Computed values

monoclinic Be1 F2 O2 Tl4 (space group No. 5) by r²SCAN -> electronic contribution to the dielectric constant from r2SCAN 6.31
orthorhombic Y₂ZnGe (yttrium zinc germanide) (space group No. 63) by r²SCAN -> D_calc 5.96 g/cm3, cohesion energy 3.97 eV/atom, Fermi-level density of states 0.542 per eV per atom
gamma-VH₂, -0.5% biaxial strain in the (001) plane by PBE -> calculated band gap 0.00 eV
rhombohedral C1 Nb2 S2 (space group No. 166), sheet, 2 layers by rev-vdW-DF2 -> cleaving energy 0.41 J/m²
cubic W-Re compound WRe (space group No. 221) by LDA (remark: without LO-TO splitting) -> maximum zone-center phonon frequency (no LO-TO splitting) 82 cm⁻¹
trigonal ZrNb₂C₃ (zirconium niobium carbide) (space group No. 164) by PBEsol -> ρ_0λ along c 11.50 10⁻¹⁶ Ω m²
hcp Cd (space group No. 194) by r²SCAN -> mean atomic volume 22.0 Å3/atom [measured: volume 21.59 Å³/atom (diffraction)]
cubic K3 S4 Sb1 (space group No. 217) by PBE -> mean atomic volume 30.4 Å3/atom [measured: K3 S4 Sb1 (Cmc21): volume 29.12 Å³/atom (diffraction)]
cubic Ta-Pt-Al compound TaPtAl (space group No. 216) by HSE06 -> mean atomic volume 18.2 Å3/atom
triclinic Sr₄Cu₅O₁₀ (strontium copper oxide) (space group No. 2) by r2SCAN+rVV10 -> magnetic moment 0.00 μB per atom
cubic CaSiO3 perovskite (space group Pm-3m) by r2SCAN0 -> calculated band gap 7.55 eV
hexagonal Sn (space group No. 194) by PBEsol -> mean atomic volume 34.8 Å3/atom [measured: Sn (I41/amd): volume 27.05 Å³/atom (diffraction)]